Calculated properties

* orthorhombic Ti4SiN2 (space group Cmcm): r2SCAN meta-GGA (remark: metallic, and in good metals electrons carry most of the heat) κ_e (Wiedemann–Franz, 300 K) 15 W/m-K, B/G ratio 1.74, longitudinal sound velocity v_L 8.64 km s⁻¹, transverse sound velocity 4.93 km s⁻¹, average sound velocity 5.48 km s⁻¹, Θ_D 711 K, κ_min 2.0 W/m-K
* Pd3Cu (space group Pm-3m): r2SCAN meta-GGA (remark: metallic, and in good metals electrons carry most of the heat) κ_e (Wiedemann–Franz, 300 K) 130 W/m-K, B/G ratio 3.39, longitudinal sound velocity v_L 4.72 km s⁻¹, transverse sound velocity 2.17 km s⁻¹, average sound velocity 2.44 km s⁻¹, Θ_D 301 K, κ_min 0.86 W/m-K
* CuSe2 (space group Pa-3): r2SCAN meta-GGA (remark: metallic, and in good metals electrons carry most of the heat) κ_e (Wiedemann–Franz, 300 K) 13 W/m-K, B/G ratio 2.49, longitudinal sound velocity v_L 4.18 km s⁻¹, transverse sound velocity 2.14 km s⁻¹, average sound velocity 2.39 km s⁻¹, Θ_D 266 K, κ_min 0.66 W/m-K; vs measured: Debye temperature 250 K (calorimetric, low-temperature specific heat)
* trigonal CaSrSi4 (space group P-3m1): r2SCAN meta-GGA (remark: metallic, and in good metals electrons carry most of the heat) κ_e (Wiedemann–Franz, 300 K) 30 W/m-K, B/G ratio 1.61, longitudinal sound velocity v_L 6.20 km s⁻¹, transverse sound velocity 3.61 km s⁻¹, average sound velocity 4.01 km s⁻¹, Θ_D 423 K, κ_min 0.94 W/m-K
* tetragonal Nb5S4 (space group I4/m): r2SCAN meta-GGA (remark: metallic, and in good metals electrons carry most of the heat) κ_e (Wiedemann–Franz, 300 K) 7.2 W/m-K, B/G ratio 2.17, longitudinal sound velocity v_L 6.03 km s⁻¹, transverse sound velocity 3.22 km s⁻¹, average sound velocity 3.60 km s⁻¹, Θ_D 414 K, κ_min 1.0 W/m-K
* trigonal Ti6O (space group P-31c), calculated at 300 K: r2SCAN meta-GGA (remark: metallic, and in good metals electrons carry most of the heat; the lattice part leaves out scattering by electrons, so may be too high) κ_e (Wiedemann–Franz, 300 K) 7.7 W/m-K, κ_lat 11 W/m-K, isotopically pure lattice thermal conductivity 12 W/m-K, lattice thermal conductivity at a crystallite size of 100 nm 8.0 W/m-K, thermal diffusivity of the lattice 4.7 mm²/s, isochoric heat capacity per unit volume 2.37 MJ/(m³ K), anharmonic phonon linewidth as a percentage of phonon frequency (weighted by heat capacity) 0.62; vs measured: Ti6O (phase not stated): thermal conductivity 4.39 W/(m K) (300 to 1100 K)
* ScPtIn (space group P-62m): r2SCAN meta-GGA (remark: metallic, and in good metals electrons carry most of the heat) κ_e (Wiedemann–Franz, 300 K) 15 W/m-K, longitudinal sound velocity v_L 4.08 km s⁻¹, transverse sound velocity 1.89 km s⁻¹, average sound velocity 2.13 km s⁻¹, Θ_D 236 K, κ_min 0.61 W/m-K
* hexagonal Al9Ni2Sr (space group P6/mmm): r2SCAN meta-GGA (remark: metallic, and in good metals electrons carry most of the heat) κ_e (Wiedemann–Franz, 300 K) 36 W/m-K, B/G ratio 1.60, longitudinal sound velocity v_L 6.75 km s⁻¹, transverse sound velocity 3.94 km s⁻¹, average sound velocity 4.37 km s⁻¹, Θ_D 501 K, κ_min 1.2 W/m-K
* trigonal TaTi3C2As2 (space group P3m1): r2SCAN meta-GGA (remark: metallic, and in good metals electrons carry most of the heat) κ_e (Wiedemann–Franz, 300 K) 15 W/m-K, B/G ratio 1.77, longitudinal sound velocity v_L 6.63 km s⁻¹, transverse sound velocity 3.76 km s⁻¹, average sound velocity 4.18 km s⁻¹, Θ_D 523 K, κ_min 1.4 W/m-K
* cementite-type Pd3Si, calculated at 300 K: r2SCAN meta-GGA (remark: metallic, and in good metals electrons carry most of the heat; the lattice part leaves out scattering by electrons, so may be too high) κ_e (Wiedemann–Franz, 300 K) 30 W/m-K, lattice contribution to the thermal conductivity parallel to a 2.3 W/m-K, κ_L along b 3.2 W/m-K, c-axis phonon thermal conductivity k_ph 2.3 W/m-K
* HfTiAg2 (space group P4mm): r2SCAN meta-GGA (remark: metallic, and in good metals electrons carry most of the heat) κ_e (Wiedemann–Franz, 300 K) 39 W/m-K, B/G ratio 2.31, longitudinal sound velocity v_L 4.32 km s⁻¹, transverse sound velocity 2.26 km s⁻¹, average sound velocity 2.53 km s⁻¹, Θ_D 287 K, κ_min 0.71 W/m-K